Simulation summary

Within r²SCAN, Ti2WAu [P4/mmm] is found to have an energy above hull of 36 meV/atom, a cohesive energy of 5.48 eV/atom, a states at Fermi level of 0.80 per eV per atom, an unenhanced Sommerfeld coefficient of 7.52 mJ/(mol K²), a density of 12.13 g/cm³ and a formation energy with spin-orbit coupling of -0.301 eV/atom.
PuTcPH2 [Cmcm] was studied in r²SCAN, where its energy above hull equals 30 meV/atom, its cohesive energy equals 4.18 eV/atom, its states at Fermi level equals 0.47 per eV per atom, its unenhanced Sommerfeld coefficient equals 5.55 mJ/(mol K²), its density equals 10.55 g/cm³ and its formation energy with spin-orbit coupling equals -0.670 eV/atom.
La2YNi2 [Cmmm] was studied in r²SCAN, where its energy above hull equals 78 meV/atom, its cohesive energy equals 4.46 eV/atom, its states at Fermi level equals 0.66 per eV per atom, its unenhanced Sommerfeld coefficient equals 7.80 mJ/(mol K²) and its density equals 6.43 g/cm³.
Within r²SCAN, Y3Ir2PdSn3 [P-62m] is found to have an energy above hull of 21 meV/atom, a cohesive energy of 5.42 eV/atom, a states at Fermi level of 0.38 per eV per atom, an unenhanced Sommerfeld coefficient of 8.01 mJ/(mol K²), a density of 9.69 g/cm³ and a formation energy with spin-orbit coupling of -0.912 eV/atom.
Within r²SCAN, V3Rh4Pt [Pmma] is found to have an energy above hull of 64 meV/atom, a cohesive energy of 5.61 eV/atom, a states at Fermi level of 0.60 per eV per atom, an unenhanced Sommerfeld coefficient of 11.28 mJ/(mol K²), a density of 11.53 g/cm³ and a formation energy with spin-orbit coupling of -0.428 eV/atom.
FeRh3Al4 [P4/mmm] was studied in r²SCAN, where its energy above hull equals 13 meV/atom, its cohesive energy equals 5.34 eV/atom, its states at Fermi level equals 0.15 per eV per atom, its unenhanced Sommerfeld coefficient equals 2.80 mJ/(mol K²) and its density equals 7.58 g/cm³.
Within r²SCAN, MgGa14Sn [Amm2] is found to have an energy above hull of 131 meV/atom, a cohesive energy of 2.69 eV/atom, a states at Fermi level of 0.38 per eV per atom, an unenhanced Sommerfeld coefficient of 14.2 mJ/(mol K²), a density of 6.02 g/cm³ and a formation energy with spin-orbit coupling of 0.101 eV/atom.
Experimentally, RuO2 (P42/mnm) has a cohesive energy of 5.02 eV per atom (heats of formation) and a Sommerfeld coefficient of 5.13 mJ/(mol K²) (from 1.1 to 10 K, from the heat capacity, on a single crystal). Experimentally, RuO2 (tetragonal, P42/mnm) has a density of 6.97 g/cm³ (relative density). pyrite-type ruthenia (RuO2) was studied in r²SCAN, where its energy above hull equals 74 meV/atom, its cohesive energy equals 5.11 eV/atom, its states at Fermi level equals 0.41 per eV per atom, its unenhanced Sommerfeld coefficient equals 2.88 mJ/(mol K²) and its density equals 7.76 g/cm³.
Within r²SCAN, CoCu [R-3m] is found to have an energy above hull of 70 meV/atom, a cohesive energy of 4.24 eV/atom, a states at Fermi level of 0.46 per eV per atom, an unenhanced Sommerfeld coefficient of 2.18 mJ/(mol K²) and a density of 9.18 g/cm³.
Within r²SCAN, NiCu [R-3m] is found to have an energy above hull of 30 meV/atom, a cohesive energy of 4.24 eV/atom, a states at Fermi level of 1.00 per eV per atom, an unenhanced Sommerfeld coefficient of 4.72 mJ/(mol K²) and a density of 9.28 g/cm³.
Within r²SCAN, Sr8MgAg2 [C2/m] is found to have an energy above hull of 66 meV/atom, a cohesive energy of 2.04 eV/atom, a states at Fermi level of 0.83 per eV per atom, an unenhanced Sommerfeld coefficient of 21.6 mJ/(mol K²) and a density of 3.30 g/cm³.
Within r²SCAN, NbPd2Pt4 [C2/m] is found to have an energy above hull of 58 meV/atom, a cohesive energy of 5.74 eV/atom, a states at Fermi level of 0.77 per eV per atom, an unenhanced Sommerfeld coefficient of 12.67 mJ/(mol K²), a density of 16.79 g/cm³ and a formation energy with spin-orbit coupling of -0.390 eV/atom.
Within r2SCAN+rVV10, SmTe3 (samarium tritelluride) [Cmcm] (remark: 4f levels left out) is found to have an energy above hull of 0.0 meV/atom, a states at Fermi level of 0.20 per eV per atom, an unenhanced Sommerfeld coefficient of 1.88 mJ/(mol K²), a density of 7.22 g/cm³ and a formation energy with spin-orbit coupling of -1.133 eV/atom.
Within r²SCAN, LaPtZnGe2 [P4/nmm] is found to have an energy above hull of 0.0 meV/atom, a cohesive energy of 4.62 eV/atom, a states at Fermi level of 0.29 per eV per atom, an unenhanced Sommerfeld coefficient of 3.40 mJ/(mol K²), a density of 9.16 g/cm³ and a formation energy with spin-orbit coupling of -0.840 eV/atom.
Cs3Ag2InF9 [P-3m1] was studied in r²SCAN, where its energy above hull equals 14 meV/atom, its cohesive energy equals 3.65 eV/atom, its states at Fermi level equals 0.18 per eV per atom, its unenhanced Sommerfeld coefficient equals 6.5 mJ/(mol K²) and its density equals 5.51 g/cm³.
BaAgInSn2 [I4mm] was studied in r²SCAN, where its energy above hull equals 6 meV/atom, its cohesive energy equals 3.23 eV/atom, its states at Fermi level equals 0.37 per eV per atom, its unenhanced Sommerfeld coefficient equals 4.35 mJ/(mol K²), its density equals 6.91 g/cm³ and its formation energy with spin-orbit coupling equals -0.465 eV/atom.
Mg8NiIn2 [Immm] was studied in r²SCAN, where its energy above hull equals 24 meV/atom, its cohesive energy equals 2.19 eV/atom, its states at Fermi level equals 0.37 per eV per atom, its unenhanced Sommerfeld coefficient equals 9.5 mJ/(mol K²) and its density equals 3.47 g/cm³.
Hf4Ni15Sn [P4/mmm] was studied in r²SCAN, where its energy above hull equals 15 meV/atom, its cohesive energy equals 5.34 eV/atom, its states at Fermi level equals 0.09 per eV per atom, its unenhanced Sommerfeld coefficient equals 4.4 mJ/(mol K²), its density equals 11.31 g/cm³ and its formation energy with spin-orbit coupling equals -0.418 eV/atom.
Within r2SCAN+rVV10, In2GaBi [P21/m] is found to have an energy above hull of 101 meV/atom, a cohesive energy of 2.64 eV/atom, a states at Fermi level of 0.42 per eV per atom, an unenhanced Sommerfeld coefficient of 4.00 mJ/(mol K²), a density of 8.12 g/cm³ and a formation energy with spin-orbit coupling of 0.079 eV/atom.
La2Au3Al4Si [P-4m2] was studied in r²SCAN, where its energy above hull equals 28 meV/atom, its cohesive energy equals 4.48 eV/atom, its states at Fermi level equals 0.35 per eV per atom, its unenhanced Sommerfeld coefficient equals 8.3 mJ/(mol K²), its density equals 8.15 g/cm³ and its formation energy with spin-orbit coupling equals -0.793 eV/atom.
Within r²SCAN, TaFeNi [Imma] is found to have an energy above hull of 81 meV/atom, a cohesive energy of 5.88 eV/atom, a states at Fermi level of 1.17 per eV per atom, an unenhanced Sommerfeld coefficient of 8.31 mJ/(mol K²), a density of 12.57 g/cm³ and a formation energy with spin-orbit coupling of -0.125 eV/atom.
Ca2Mg3Cu2Ga [Cm] was studied in r²SCAN, where its energy above hull equals 85 meV/atom, its cohesive energy equals 2.64 eV/atom, its states at Fermi level equals 0.34 per eV per atom, its unenhanced Sommerfeld coefficient equals 6.40 mJ/(mol K²) and its density equals 3.32 g/cm³.
K3Ce2ThS6 [C2/m] was studied in r2SCAN+rVV10, where its energy above hull equals 22 meV/atom, its cohesive energy equals 5.10 eV/atom, its states at Fermi level equals 0.60 per eV per atom, its unenhanced Sommerfeld coefficient equals 16.9 mJ/(mol K²), its density equals 4.12 g/cm³ and its formation energy with spin-orbit coupling equals -2.075 eV/atom.
Mo4GaSnC2 [P-6m2] was studied in r²SCAN, where its energy above hull equals 110 meV/atom, its cohesive energy equals 5.52 eV/atom, its states at Fermi level equals 0.59 per eV per atom, its unenhanced Sommerfeld coefficient equals 11.04 mJ/(mol K²), its density equals 8.84 g/cm³ and its formation energy with spin-orbit coupling equals -0.037 eV/atom.